Crystal; Space group; System; Theory; Remark; Result; lab value
CsPu3F9; P-6m2, #187; -; r2SCAN+U; -; atomic volume 21.9 A^3/atom; -
YTeBr; Pmmn; -; r2SCAN+D3(BJ); -; formation enthalpy -1.98 eV atom⁻¹; -
Zn5Se4S; I-4, #82; -; r2SCAN+rVV10; -; "theoretical density 5.15 g/cm³; ΔE vs. competing phases 3 meV per atom; energy of cohesion 3.08 eV atom⁻¹"; -
C3H5N5O3Zn; Cc, #9; -; r2SCAN and r2SCAN+rVV10; -; εs 5.2; -
Al3PAs2; P3m1, #156; -; PET-OMAD-S (machine-learned potential); -; atomic volume 22.0 A^3/atom; -
C16H15NO2; P-1, #2; -; r2SCAN+rVV10; -; "first-neighbor distance r(C–H) 1.08 Å; first-neighbor distance r(C–O) 1.21 Å; nearest-neighbour C–C distance 1.34 Å; first-neighbor distance r(C–N) 1.40 Å"; -
TlAgMnCl6; P312, #149; -; r2SCAN+U+rVV10; -; splitting between the top valence band and the next same-spin band 0.00 eV; -
Sr2Si2O5(OH)2·H2O; Fdd2, #43; -; DFT-r2SCAN; -; gravimetric heat capacity at constant volume (298 K) 0.631 kJ/(kg K); -
SrCa3Co; P21/m; -; DFT-r2SCAN; -; "mean net atomic charge of Sr from Bader analysis 0.43 e; mean net atomic charge of Co from Bader analysis -1.82 e"; -
Mn2Au5; C2/m, #12; -; DFT-r2SCAN; -; unsigned on-site spin magnetic moment (Mn, w/ SOC) 4.27 μB; -
BaV2O2F8; P-1, #2; -; DFT-HSE06; -; "high-frequency dielectric constant ε∞ 2.61; refractive index 1.62; n_max − n_min 0.055; normal-incidence reflectivity from ε∞ 0.055; electronic polarizability αe 14.2 Å³ per formula unit"; -
Ni3Sn; I4/mmm, #139; -; DFT-HSE06; -; calculated band gap 0.00 eV; Ni3Sn (P63/mmc): band gap 0 eV (metallic, no gap)
HgMnGa4Se8; C2; -; r2SCAN+rVV10; -; "energy above hull (E_hull) 0.0 meV per atom; energy of cohesion 3.39 eV atom⁻¹; theoretical density 5.52 g/cm³; formation energy with SOC -0.684 eV atom⁻¹"; -
LaSbS2Br2; P21/c, #14; La on the Sb site, 4e Wyckoff site, (x, y, z) = (0.23, 0.05, 0.96); r2SCAN+rVV10 with HSE06 band edges; further charges may be stable; "transition level ε(+2/0) measured from the VBM 0.87 eV; transition level ε(+2/0) measured down from the CBM 2.12 eV"; -
BaLa2Ni; R3m, #160; -; DFT-r2SCAN; elastically unstable; theoretical density 5.08 g/cm³; -
Sr2Mg3AlSn4; P-4m2; -; DFT-r2SCAN; -; "⟨V_Bader⟩(Sr) 22.4 Å3; ⟨V_Bader⟩(Mg) 7.9 Å3; ⟨V_Bader⟩(Al) 20.2 Å3; ⟨V_Bader⟩(Sn) 46.7 Å3"; -
zinc-blende aluminum phosphide; -; Al 2p3/2; DFT-HSE06; -; core-level-to-VBM binding energy difference 72.29 eV; -
Fr3YbF6; R-3m; -; DFT-r2SCAN; -; "energy above hull (E_hull) 0.0 meV per atom; theoretical density 6.12 g/cm³; formation energy with SOC -3.392 eV atom⁻¹"; -
TiO2 in contact with GaN(0001); -; -; r2SCAN with hybrid band edges; "a learned potential made the glass; this method failed its lab check"; "hole tunneling barrier 0.94 eV; IPE barrier Φe 3.71 eV"; the interface of GaN with TiO2: valence band offset 0.09 eV (GaN's edge is the higher, oxidised Ti film, XPS)
Sc2RuRhCo4C2; I4/mmm, #139; -; DFT-r2SCAN; -; "D(E) averaged from about 0.2 eV below to about 0.2 eV above EF 0.469 states/eV per atom; spin polarization near the Fermi level 1.94 %; largest atomic spin magnetic moment 1.263 μB"; -
NbWIr6; P-6m2; -; PET-OMat-S (machine-learned potential); -; atomic volume 14.9 A^3/atom; -
BaCoZn2Ge; P4/mmm, #123; -; DFT-r2SCAN; -; "m(Ba) 0.07 μB; m(Co) 0.78 μB"; -
FeZnSb6; C2/m, #12; recoil-free γ-ray resonance absorption by antimony-121; r2SCAN+rVV10; -; average isomer shift relative to InSb -1.33 mm/s; -
wurtzite cadmium selenide; -; -; r2SCAN+rVV10; -; "Cd RMS displacement per axis at 298 K 0.150 Å; Se RMS displacement per axis at 298 K 0.131 Å"; -
Ta3Ru; Fm-3m; on the lattice of Ta3Nb; DFT-PBEsol; -; electron-phonon resistivity at 300 K 11.8 micro-ohm cm; -
2H-BaNiO3; P63/mmc; -; r2SCAN+U; -; "powder d_eff 0.00 pm/V; max. d_SHG (all polarizations parallel) 0.00 pm/V"; -
V4P2N; Pbam, #55; -; DFT-r2SCAN; -; calculated band gap 0.00 eV; -
V3Co2Pt2; Cmmm; -; DFT-r2SCAN; -; "principal EFG component Vzz at the Co site 2.82 ×10²¹ V/m²; electric field gradient asymmetry η at the cobalt nucleus 0.47; abs(CQ) for Co 28.7 MHz; highest Co NQR frequency 6.00 MHz"; -
LaLuTi2O7; P21, #4; -; r2SCAN+U; -; bulk elastic modulus 157 GPa; -
NiRuIr6; P4/mmm, #123; -; DFT-r2SCAN; -; "energy of cohesion 6.71 eV atom⁻¹; theoretical density 19.82 g/cm³"; -
Y2Ni7Al12; P-6, #174; -; DFT-r2SCAN; -; g(EF) 0.26 per eV per atom; -
BaSr2Zn2; P4/mbm, #127; -; DFT-r2SCAN; -; "K/G 1.87; longitudinal elastic wave velocity (vl) 2.93 km/s; S-wave velocity VS 1.64 km/s; average sound velocity 1.83 km/s; θD 164 K; κL,min 0.31 W/m-K"; -